SCAN gives foordite SnNb2O6 a volume of 13.0 Å³/atom. As measured, it has a volume of 12.87 Å³/atom (diffraction). r2SCAN+rVV10 predicts that the (100) surface of Rb2WS4 in Pnma (ending in S over Rb) has a surface energy of 0.27 J/m2. GAM predicts that Sr2Ca2La4In7Sn in R-3m (far configuration) (remark: doubtful: it includes the strain energy of another functional's geometry) has an interaction energy of the pair (negative for attraction) of 0.018 eV. r2SCAN+U gives CsPuCl5 in Immm a nearest neighbours (Pu–Cl) of 2.55 Å and a nearest neighbours (Cs–Cl) of 3.77 Å. rigid-ion Morse (force field) predicts that Sr6SnO8 in Fm-3m has a shear modulus (Hill average) of 41.50 GPa, a Young's modulus (Hill average) of 104.3 GPa, an elastic constant C11 of 142.1 GPa, an elastic constant C12 of 36.25 GPa, an elastic constant C44 of 35.26 GPa and a Poisson's ratio (Hill average) of 0.257. HSE06 predicts that RePtSe2Te2 in P-3m1 has a density of states within about 0.2 eV of the Fermi level of 0.306 states/eV per atom, a spin polarisation near the Fermi level of -7.81 % and a largest spin moment on one atom of 1.724 μB. r2SCAN gives Co2Al2Pb in P-3m1 a computed band gap of 0.00 eV. r2SCAN+U predicts that Li2NiO3 in C2/m (absolute temperature 600 K) has a median free path (heat carriers) of 9.0 nm, a median speed (heat carriers) of 4.7 km/s and a median lifetime (heat carriers) of 1.8 ps. r2SCAN predicts that Er3Fe4Ge4 in Immm (remark: 4f moments left out) has a log moment slope with log volume of 0.70 and a hydrostatic bulk modulus of 106 GPa. r2SCAN+rVV10 predicts that Ca(OH)2 in P-3m1 has an exfoliation energy of 29.3 meV/Å², an exfoliation energy of 65 meV/atom, a layer ionisation energy of 5.23 eV, a layer electron affinity of 0.78 eV and a layer thickness between outermost nuclei of 4.18 Å. r2SCAN predicts that LaZn2Ge in P4/mmm has a mean Bader charge (La) of 1.30 e, a mean Bader charge (Zn) of -0.21 e and a mean Bader charge (Ge) of -0.87 e. r2SCAN gives Mg_Pd in PdNiGe in P4/nmm (1 out of 8) a substitution energy of 1.12 eV. r2SCAN predicts that CaZn5Ga2 in Immm has a quadrupole coupling size (Ga) of 9.05 MHz and a highest NQR line (Ga) of 4.64 MHz. r2SCAN shifted to the HSE06 gap predicts that CsP3O8 in P-3 has a refractive index at long wavelengths of 1.60, an electronic permittivity of 2.57, a refractive index at 589 nm of 1.61, a birefringence at long wavelengths of 0.020, a birefringence at 589 nm of 0.021 and a Abbe number of 83. r2SCAN predicts that neutral Vac_Cd in ordered Cd0.25Zn0.75O in P3m1 (Cd-rich) has a unrelaxed formation energy of 5.19 eV and a change of net moment of 2 μB. r2SCAN predicts that HgGa4Sb4Te in R3m (uniaxial strain ∥ [11-20]: -2%) (remark: doubtful: the gap is so narrow that the bands may be crossed or inverted) has a computed smallest direct gap of 0.079 eV.